Simulation summary

Compound  Space group  System  experiment  Method  Remark  Result
monoclinic Ba2SrY2Cu2PtO10  C2/m  temperature: 300  -  HSE06  without scattering by spins  lattice contribution to the thermal conductivity at 300 K, maximum over all directions (Boltzmann transport, HSE06) 3.89 W/(m K); isotropic average of κ_l at 300 K in the absence of isotopic disorder (HSE06 Boltzmann transport calculation) 3.40 W/(m K); κ_L along a at 300 K (HSE06, BTE) 3.20 W/(m K); lattice thermal conductivity along the b axis at 300 K from the Boltzmann transport equation with HSE06 3.89 W/(m K); lattice thermal conductivity along the c axis at 300 K (BTE, HSE06) 3.40 W/(m K)
NaAuO2  P21/c  -  -  HSE06  -  lattice contribution to the thermal conductivity at 300 K, maximum over all directions (Boltzmann transport, HSE06) 3.56 W/(m K)
calcite-type GaBO3  -  temperature: 300  -  HSE06  -  lattice contribution to the thermal conductivity at 300 K, maximum over all directions (Boltzmann transport, HSE06) 15.81 W/(m K); isotropic average of κ_l at 300 K in the absence of isotopic disorder (HSE06 Boltzmann transport calculation) 15.92 W/(m K); four-phonon scattering fraction for heat-carrying phonons at 300 K (BTE, HSE06) 3.0 %; phonon mean free path at 50% cumulative lattice thermal conductivity at 300 K (BTE, HSE06) 34.1 nm; κ_L along a at 300 K (HSE06, BTE) 15.53 W/(m K); lattice thermal conductivity along the b axis at 300 K from the Boltzmann transport equation with HSE06 15.53 W/(m K)
spinel ZnGa2O4  Fd-3m  temperature: 300, grain: 20  thermal conductivity = 19.46 W/(m K) (polycrystal, 295 K)  HSE06  -  lattice contribution to the thermal conductivity at 300 K, maximum over all directions (Boltzmann transport, HSE06) 23.34 W/(m K); isotropic average of κ_l at 300 K in the absence of isotopic disorder (HSE06 Boltzmann transport calculation) 23.70 W/(m K); four-phonon scattering fraction for heat-carrying phonons at 300 K (BTE, HSE06) 4.0 %; phonon mean free path at 50% cumulative lattice thermal conductivity at 300 K (BTE, HSE06) 182.5 nm; κ_L along a at 300 K (HSE06, BTE) 23.34 W/(m K); lattice thermal conductivity along the b axis at 300 K from the Boltzmann transport equation with HSE06 23.34 W/(m K)